First-principles data

r²SCAN gives VW2Mo (Fm-3m) an unscreened plasma frequency of 6.83 eV, a Fermi-surface rms average of v_F of 7.89 ×10⁵ m/s and a bulk resistivity × electron mean free path of 9.11 ×10⁻¹⁶ Ω m².
r²SCAN predicts that monoclinic calcium vanadium oxide (CaV2O6) (C2/m, monoclinic) has an ω_LO,max of 1051 cm-1.
r²SCAN gives half-Heusler CoTiAs a low-frequency dielectric constant of 28.1.
LAK predicts that orthorhombic tungsten boride (W2B3) (Imm2, orthorhombic) has a density of electronic states g(E) within roughly 0.2 eV on either side of the Fermi level of 0.247 states/eV per atom.
HSE gives tetragonal HgLaSbO (P4/nmm, tetragonal) a formation energy per atom of -1.71 eV/atom.
r²SCAN gives hexagonal intermetallic NiZn2Ga (P63/mmc, hexagonal) a gallium 4p occupation number per atom of 3.0 and a DOS-weighted average of E − E_F over occupied Ga 4p states of -3.86 eV.
r²SCAN gives the (001) surface plane of tetragonal hafnium zirconium oxide (Hf3ZrO8) (I-42m, tetragonal) (2 O termination above HfZr, from the bulk band edges) a surface ionization potential (IP) of 8.26 eV.
r2SCAN+rVV10 predicts that rhombohedral PaHCl (R-3m, rhombohedral) has a width of the hyperbolic region of 0.06 eV and an average interband contribution to Im(ε) in the 800–2500 nm range of 19.
GGA-PBEsol gives Zr2MnIn (P4/mmm) a formation energy per atom of -0.23 eV/atom.
r²SCAN gives the (001) surface plane of monoclinic praseodymium cobalt carbide (Pr3CoC4) (C2/m, monoclinic) (NSP calculation) a WF of 2.33 eV.
r²SCAN predicts that rhombohedral Ga2CaAs2O7(0001) (R32, rhombohedral) (half a plane of Ca termination above 3 O) has an E_surf of 0.78 J m-2.
r²SCAN predicts that monoclinic Mo2VLa2TlO12 (C2/c, monoclinic) has a magnetic moment of 0.00 μB/atom.
r²SCAN predicts that Mo2Ga2C (P63/mmc) has a shear modulus of 94.0 GPa, a Young's modulus of 237 GPa, a Poisson's ratio of 0.26, a crystallographic density D_x of 7.89 g cm⁻³, a modulus of hydrostatic compression of 162 GPa and a universal anisotropy index A^U of 0.12. As measured, it has a bulk modulus of 139 GPa (synchrotron X-ray diffraction in a diamond anvil cell).
r2SCAN+rVV10 with HSE06 band edges predicts that the K3As(0001) (P63/mmc)/BaCu2O2(100) (I41/amd) heterojunction has a valence band lineup (K3As measured from BaCu2O2) of 1.35 eV and a conduction band lineup (K3As measured from BaCu2O2) of -0.506 eV.
r²SCAN predicts that monoclinic Nb2Te2Se (C2/m, monoclinic) (remark: metallic, and in good metals electrons carry most of the heat) has an electron thermal conductivity k_e at 300 K (WF law) of 4.3 W/(m·K), a B/G of 1.34, a longitudinal sound velocity of 3.72 km/s, a transverse speed of sound of 2.27 km/s, a Debye velocity of 2.51 km/s, a T_Debye of 260 K and a κ_L,min of 0.56 W/(m·K).
SevenNet-l3i5 (machine-learned potential) predicts that Cu2CdTiS2Se2 (Fmm2) has an atomic volume of 22.4 Å³ per atom.
r²SCAN predicts that the (100) surface plane of tetragonal niobium ruthenium boride (Nb2RuB2) (P4/mnc, tetragonal) (half a plane of Ru termination above 2 B) has an E_surf of 3.15 J m-2.
r²SCAN predicts that orthorhombic intermetallic NiRu5 (Amm2, orthorhombic) has a bulk modulus K of 318 GPa.
r2SCAN+rVV10 predicts that InNpBr4 (C2/c) has a magnetic moment of 0.67 μB/atom.
r2SCAN+U gives NaLi2NpBr6 (R3) a spin splitting between the valence band edges of 1.34 eV and an E_CBM(opposite spin) − E_CBM of 0.85 eV.
r²SCAN predicts that monoclinic intermetallic Ca2Cu2In (C2/c, monoclinic) has an unscreened plasma frequency of 3.76 eV, a Fermi-surface rms average of v_F of 4.48 ×10⁵ m/s, a bulk resistivity × electron mean free path of 17.1 ×10⁻¹⁶ Ω m², a smallest intraband plasma frequency of 3.31 eV, a max. plasma freq. of 4.42 eV and a product of resistivity and electron mean free path along the most favourable axis of 13.4 ×10⁻¹⁶ Ω m².
r²SCAN predicts that Sc4Pd3Al (P4/mmm) has a L* (CIELAB colour) of 74, a CIE 1976 a* coordinate of -1, a b* coordinate in CIELAB colour space of 14 and a C* of 14.
PBEsol+D3 gives rhombohedral strontium lanthanum lead oxide (SrLa2PbO6) (R-3, rhombohedral) a hole effective mass m_h* harmonically averaged over directions of 1.150 m0.
r²SCAN predicts that orthorhombic intermetallic Y2Cu2Sn3 (Cmcm, orthorhombic) has an Y 4d partial density of states at the Fermi level per eV per Y atom of 0.47, a Cu 3d partial density of states at the Fermi level per eV per Cu atom of 0.067, a Sn 5s partial density of states at the Fermi level per eV per Sn atom of 0.016 and a Sn 5p partial density of states at the Fermi level per eV per Sn atom of 0.23.